Computed values

With r2SCAN+rVV10 shifted to the HSE06 gap, we obtain for Rb2Ag2SeS (Amm2) a long-wavelength index of refraction of 2.07, a high-frequency relative permittivity of 4.29, a n(589 nm) of 2.22, an optical birefringence (λ → ∞) of 0.393, a double refraction for 589 nm light of 0.568 and a direct absorption onset at α = 1 μm⁻¹ of 2.81 eV.

With r2SCAN+rVV10, Reuss's bound at 300 K, we obtain for wurtzite cadmium selenide (P63mc) a bulk modulus K of 53 GPa. Measurements on it find a bulk modulus of 54 GPa (polycrystal, 298 K).

With r2SCAN + SOC, we obtain for silver indium gallium telluride (Ag2InGaTe4) (I-42m) (remark: The undoped crystal's own electrons and holes change the coefficient by 10 μV/K or more up to 10¹⁸ per cm³ at 300 K, up to 10¹⁹ at 600 K and up to 10²⁰ at 900 K, and the second set's often at heavier doping and lower temperature too. Those values, of which some even have their sign reversed, hang on the gap, and on giving electrons and holes the same relaxation time. r2SCAN usually makes a gap too narrow. HSE06 gives these bands a gap of 0.43 eV) an electrical conductivity per relaxation time σ/τ of the undoped material at 300 K of 0.16 ×10¹⁸ per Ω m s, an electrical conductivity per relaxation time σ/τ of the undoped material at 600 K of 0.76 ×10¹⁸ per Ω m s and an electrical conductivity per relaxation time σ/τ of the undoped material at 900 K of 2.0 ×10¹⁸ per Ω m s.

With r2SCAN, we obtain for Fe3Al3Si2 (P-1) a modulus of rigidity of 94.1 GPa, a Young's modulus of 233 GPa, a Poisson's ratio σ of 0.24, a density of 5.07 g/cm³, a hydrostatic bulk modulus of 148 GPa and a universal elastic anisotropy (A_U) of 0.39.

Calculations on titanium vanadium oxide (TiV3O8) (Pm) with PBEsol yield a N(E) within ~0.4 eV of E_F of 0.352 states/eV per atom, a spin polarization ratio near the Fermi energy of 73.79 % and a maximum site-projected spin moment of 0.842 Bohr magnetons.

With r2SCAN, we obtain for YSbO4 (P-1) an O 2p orbital occupancy per atom of 5.0 and an oxygen 2p band centre (filled states only, valence band top at zero) of -1.96 eV.

With OFR2, we obtain for a (110) slab of platinum nickel boride (Pt2Ni3B2) (C2/m) (8.4-Å-thick slab) a calculated electronic band gap of 0.00 eV.

With r2SCAN+rVV10 with HSE06 band edges, we obtain for a hexagonal AlN(0001)A/cubic GaN(111)B junction, coincidence cell 3 a valence band offset E_v(AlN) − E_v(GaN) of -0.451 eV and a conduction band offset E_c(AlN) − E_c(GaN) of 2.19 eV. In the lab, the interface of AlN with GaN shows a conduction band offset of 1.8 eV (in size, approximate value). In the lab, the interface of GaN with AlN (wurtzite) shows a valence band offset of 0.8 eV (in size, (0001) face, XPS core levels).

Calculations on scandium gallium sulfide (Sc6GaS4) (Cmcm) with r2SCAN yield a mean atomic volume of 18.9 A^3/atom.

With r2SCAN, we obtain for La2RhIr3Ga4 (P-4m2) a PDOS(E_F) of lanthanum 5d orbitals per eV per atom of La of 0.44, a PDOS(E_F) of lanthanum 4f orbitals per eV per atom of La of 0.068, a PDOS(E_F) of rhodium 4d orbitals per eV per atom of Rh of 0.19, a PDOS(E_F) of iridium 5d orbitals per eV per atom of Ir of 0.39, a PDOS(E_F) of gallium 4s orbitals per eV per atom of Ga of 0.054 and a PDOS(E_F) of gallium 4p orbitals per eV per atom of Ga of 0.31.

With HSE06, we obtain for a (111) slab of FeSi-type osmium monosilicide (P213) (terminated by Si over 3 Os, from the bulk band edges) a surface EA of 4.30 eV.

With r2SCAN, we obtain for Fe2RhPd (P4/mmm) (remark: metallic, and in good metals electrons carry most of the heat) a Pugh's ratio B/G of 2.64, a v_l of 5.40 km s⁻¹, a S-wave velocity V_S of 2.71 km s⁻¹, a mean sound speed of 3.04 km s⁻¹, a Debye temp. of 378 K and a minimum lattice thermal conductivity κ_min of 1.1 W m-1 K-1.

With r2SCAN, we obtain for Zr5Ge3Si (P63/mcm) a CIE L* of 77, an a* coordinate in CIELAB color space of 0.00, a b* (CIELAB color) of 5 and a C*_ab of 5.

Calculations on cobalt metaborate (C2/c) with r2SCAN+U yield a first-order pressure coefficient of the electronic gap of -17.2 meV/GPa, a calculated hydrostatic deformation potential of the gap (dE_g/dlnV) of 3.26 eV, a calculated a_V (lowest direct gap) of 3.28 eV, a volume scaling exponent of the magnetic moment of 0.01 and a hydrostatic bulk modulus of 190 GPa.

Calculations on ScAlSi2 (I-4m2) with r2SCAN yield a volume-normalized absorption cross section of a small nanosphere in water (400–700 nm) of 7.2 μm²/μm³ and a volume-normalized absorption cross section of a small nanosphere in water (700–1350 nm) of 2.7 μm²/μm³.

With r2SCAN, we obtain for hafnium digermanide (Immm) a ΔH_f of -0.39 eV atom⁻¹.

With r2SCAN, we obtain for Ca3SbO6 (C2/m) a calculated energy gap E_g in the insulating spin channel of 4.71 eV.

With r2SCAN, we obtain for HfTiZn6 intermetallic (P-6m2) a PDOS(E_F) of hafnium 5d orbitals per eV per atom of Hf of 1.08, a PDOS(E_F) of titanium 3d orbitals per eV per atom of Ti of 1.70 and a PDOS(E_F) of zinc 3d orbitals per eV per atom of Zn of 0.017.

Calculations on P42/nmc HfO2(001) on P-4m2 InGaP2(001) [zincblende (100)] with r2SCAN+rVV10 yield a work of separation of 0.61 J/m2, a minimum distance across the interface d_min of 1.94 Å and an interfacial dipole shift of -0.44 eV.

Calculations on calcium trisulfide (Aea2) with PBEsol yield a mean atomic volume of 21.3 A^3/atom.

With HSE06, we obtain for lanthanum protactinium nitride (La2PaN4) (Pbam) a maximum magnitude of the atomic-sphere moment μ(N) of 0.31 Bohr magnetons and a maximum magnitude of the atomic-sphere moment μ(Pa) of 0.15 Bohr magnetons.

With PBEsol, we obtain for KLi2AsS4 (I-42m) an average ε_∞ of 4.619 and a static refractive index n(0) averaged over directions of 2.149.

With HSEsol+SOC, we obtain for Ca3WO6 (P21/c) (+2.4% biaxial strain in the (100) plane) a mean atomic volume of 12.9 A^3/atom. Experiment gives unstrained Ca3WO6 (P21/c) a volume of 12.91 Å³/atom (diffraction).

Calculations on sodium thallium copper fluoride (NaTlCu2F8) (I422) with r2SCAN+U yield an energy above the convex hull of 0.0 meV atom⁻¹, a density of 5.81 g/cm³ and a ΔE_f with SOC of -2.133 eV atom⁻¹.